First-principles data

1. MnSn2 (I4/mcm), +1.6% uniaxial strain along [001]: DFT-PBEsol V/N 18.9 Å³/atom [measured: unstrained MnSn2 (I4/mcm): volume = 20.13 Å³/atom (diffraction)]
2. CaPt2In7 (Fmmm), Zn atom occupying an In lattice site (12-fold site), 1 in 21: DFT-r2SCAN substitution energy E_sub 0.51 eV
3. Sr2TiRuO6 (Fm-3m): HSE03 net spin moment 0.20 μ_B/atom
4. VNb2C2 (Immm): MACE-MPA-0 (machine-learned potential) lowest Γ-point phonon frequency excluding acoustic modes (imaginary reported as negative) 178.7 cm^-1
5. CoRuF6 (P1): r²SCAN+U electron density-of-states effective mass 22 m₀, effective density of states in the conduction band at 300 K 2.7e+21 per cm³, energy of the next same-spin conduction band above the lowest conduction band 0.01 eV, hole effective mass 39 m₀, hole density-of-states effective mass 26 m₀, effective density of states for holes at T = 300 K 3.4e+21 per cm³
6. Zr5Al2Sn (I4/mcm), 119Sn Mössbauer effect: DFT-r2SCAN isomer shift at Sn nuclei (CaSnO3 or SnO2 standard) 1.62 mm/s, QS(Sn) -0.07 mm/s, Sn-site V_zz 0.84 ×10²¹ V/m², electric field gradient asymmetry η at the tin nucleus 0.19
7. Ti2Ni5Pd (C222): DFT-PBEsol (remark: doubtful: it relaxed to a cell whose proportions differ from the given one's by over 8%) DOS near E_F (about ±0.4 eV) 0.952 states/eV per atom, Hill-averaged shear modulus G_H 88.70 GPa, Hill-averaged Young's modulus 233.2 GPa, maximum zone-centre vibrational frequency of the computational cell 281.2 cm^-1, E_mix (ref. TiPd3 and TiNi3, both I4/mmm) 26.04 meV atom⁻¹, Poisson's ratio (Hill) 0.315
8. RuGe2 (I4/mcm): HISS DOS near E_F (about ±0.4 eV) 0.344 states/eV per atom, maximum zone-centre vibrational frequency of the computational cell 301.8 cm^-1
9. Hf2Zr (Cmcm): DFT-r2SCAN C44 48.9 GPa, C55 52.0 GPa, C66 52.4 GPa
10. GdRh3C (Pm-3m): DFT-r2SCAN 5d-projected local density of states at the Fermi level per eV per gadolinium atom 0.015, 4f-projected local density of states at the Fermi level per eV per gadolinium atom 0.001, 4d-projected local density of states at the Fermi level per eV per rhodium atom 0.13, 2p-projected local density of states at the Fermi level per eV per carbon atom 0.061
11. HfNb5N6 (P-6m2): r²SCAN+SOC DOS near E_F (about ±0.4 eV) 0.223 states/eV per atom
12. BaZnPb2 (I4/mmm), +1.5% uniaxial strain along [110]: DFT-HSE06 DOS near E_F (about ±0.2 eV) 0.441 states/eV per atom
13. SiZrCN (R3m), on the lattice of AlZrCN: DFT-PBEsol DOS near E_F (about ±0.2 eV) 0.328 states/eV per atom, ⟨v_F⟩ 5.204 10⁵ m/s, free-carrier plasma energy averaged over all directions 5.003 eV, ω_p (basal plane) 4.763 eV, Drude plasma energy ħω_p along the c axis 5.453 eV, bulk resistivity × MFP, directional mean 11.66 10⁻¹⁶ Ω m²
14. K2Tl2SnO6 (C2/m): r²SCAN shifted to the HSE06 gap computed absorption onset relative to the band gap 0.69 eV, direct absorption edge (α = 10 μm⁻¹) 3.76 eV, linear absorption coefficient (direct transitions, 589 nm) 0.00 per μm, ideal solar conversion efficiency of a 0.5 micron thick PV cell without phonon-assisted absorption 3.8 %
15. zinc-blende InP, defect pair of a S atom occupying a P lattice site and a Se atom occupying a P lattice site: DFT-HSE06 pairing energy for (S(P)–Se(P))^+2 from S(P)^+1 + Se(P)^+1 (positive = bound) -0.28 eV
16. KAuCl2 (R-3m): DFT-PBEsol (remark: doubtful) hole effective mass (harmonic mean over directions) 2.022 m₀